Compound	Symmetry	Case	Functional	Result	experiment
FeTi5(PO4)6	P1	-	r²SCAN+U	DOS effective mass md* of the conduction band 18 m0; electron effective density of states (Nc) at 300 K 2e+21 per cm³; energy distance to the next-lowest conduction band with the same spin orientation 0.23 eV; valence band DOS mass 19 m0; effective density of states for holes at T = 300 K 2.1e+21 per cm³; energy separation to the next valence band of the same spin 0.11 eV	-
potassium copper tantalum oxide K2CuTaO4	#123	-	HSE06	calculated direct band gap 3.36 eV; calculated band-gap energy (incl. SOC) 3.12 eV	-
Mg2SiO4	Fd-3m	-	HSE06	calculated direct band gap 7.07 eV	Mg2SiO4 (forsterite, Pnma): band gap 8.7 eV (300 K, normal-incidence specular reflectance)
C6H22Br4N2Sn	P-1	at 3 GPa	r²SCAN+D3(BJ)	cell length a 6.353 Å; b lattice parameter 7.325 Å; c-axis lattice parameter 7.802 Å; density 2.720 g cm⁻³; mean nearest-neighbour distance 1.238 Å; shortest center-to-vertex distance in the N coordination polyhedron 1.031 Å	-
cesium lithium iodide Cs2Li3I5	#12	-	r²SCAN+rVV10	Cs 5p orbital occupancy per atom 6.0; mean energy of the filled cesium 5p states measured from the valence band edge -7.20 eV; I 5p orbital occupancy per atom 5.7; mean energy of the filled iodine 5p states measured from the valence band edge -1.03 eV	-
titanium niobium aluminum boride TiNb2AlB8	#191	-	r2SCAN	formation energy per atom -0.67 eV per atom	-
Ag3VSe3S	R3m	Fe on V's site	HSE06	(0/-1) acceptor level above the valence band 0.36 eV; (0/-1) acceptor level below the conduction band 1.19 eV; (-1/-2) double acceptor level above the valence band 1.04 eV; (-1/-2) double acceptor level below the conduction band 0.51 eV	-
PbI2/BiOBr bilayer	-	-	HSE06 with r²SCAN's spin-orbit shift	calculated energy gap of the bottom layer 3.08 eV; calculated energy gap of the top layer 2.54 eV	-
TiF3	Pm-3m	-	r2SCAN	magnetic moment per atom 0.25 μB per atom	-
Sr2Ca2Ru4SiGe3	I4mm	+0.8% biaxial strain in the (001) plane	MACE-MPA-0 (machine-learned potential)	volume per atom 22.3 Å³/atom	-
scandium manganese cobalt boride Sc2MnCo5B2	#127	-	r2SCAN	shear modulus of elasticity 116 GPa; Young's modulus 285 GPa; ν 0.23; density 6.82 g cm⁻³; bulk modulus 173 GPa; AU 0.05	-
lanthanum palladium antimonide La3Pd4Sb4	#71	-	r2SCAN	CIELAB lightness 72; CIELAB red-green coordinate a* 3; b* 2; chroma C* 4	-
spinel zinc thiochromite	-	-	RPBE	compression modulus 78 GPa	bulk modulus 96 GPa (300 K, synchrotron powder XRD in a diamond anvil cell with helium)
Zr12InSn3	P4/mmm	-	r2SCAN	shortest Zr–Sn bond length 3.14 Å; closest Zr–Zr contact distance 3.14 Å; shortest Zr–In bond length 3.16 Å	-
barium gallium antimonide BaGa2Sb2	#62	-	r²SCAN+rVV10	mean Bader charge on barium atoms 1.30 e; mean Bader charge on gallium atoms 0.11 e; mean Bader charge on antimony atoms -0.76 e	-
wurtzite aluminium nitride	-	germanium-hafnium pair (Ge_{Al}–Hf_{Al})	HSE06	metastable (+2/+1) double donor level above the valence band 4.16 eV; metastable (+2/+1) double donor level below the conduction band 1.44 eV; metastable (+1/0) donor level above the valence band 3.66 eV; metastable (+1/0) donor level below the conduction band 1.94 eV	-